Simulation summary

Measurements on Cr2N (P-31m) find a volume of 9.97 Å³/atom (diffraction). Within HSEsol, Cr₂N in P3̄1m, no. 162 is found to have an average volume per atom of 10.5 Å³ per atom. Within HSE, Pt2ZnGa2 in P-3m1 is found to have an average volume per atom of 16.3 Å³ per atom. Within r²SCAN+rVV10, PoPt₂Se₃ in C2/m, no. 12 is found to have an average volume per atom of 24.8 Å³ per atom. KLiPbF4 in P21/m was studied in r²SCAN, where its average volume per atom equals 16.1 Å³ per atom. Within GGA-PBEsol, Bi₂PSbSn₂Zn₂ in P1, no. 1 is found to have an average volume per atom of 29.9 Å³ per atom. Within GGA-PBEsol, Ru₈Si in I4/mmm, no. 139 (-1.2% uniaxial strain along [110]) is found to have an average volume per atom of 13.3 Å³ per atom. Within r²SCAN, Ag₄Au₃Sn₂ in C2/m, no. 12 is found to have an average volume per atom of 19.1 Å³ per atom. Within GGA-PBEsol, In3Bi3Te2Se4 in P1 is found to have an average volume per atom of 30.1 Å³ per atom. Within r²SCAN, Ba₄GeSi in R3̄m, no. 166 is found to have an average volume per atom of 42.7 Å³ per atom. Within r²SCAN+rVV10, Cl₈Np₂Rb in P1̄, no. 2 is found to have an average volume per atom of 25.8 Å³ per atom. HgI₂Li₂S in Cmc2₁, no. 36 was studied in r²SCAN+rVV10, where its average volume per atom equals 29.3 Å³ per atom. As₂BIn₃Sb₂ in Pmm2, no. 25 was studied in PET-MAD-S 1.6 (machine-learned potential), where its average volume per atom equals 27.1 Å³ per atom.